The first ionization energy is 589 kJ/mol for thallium (Tl), 720 kJ/mol for rhodium (Rh), 576 kJ/mol for americium (Am), 403 kJ/mol for rubidium (Rb), 524 kJ/mol for lutetium (Lu) and 578 kJ/mol for aluminum (Al).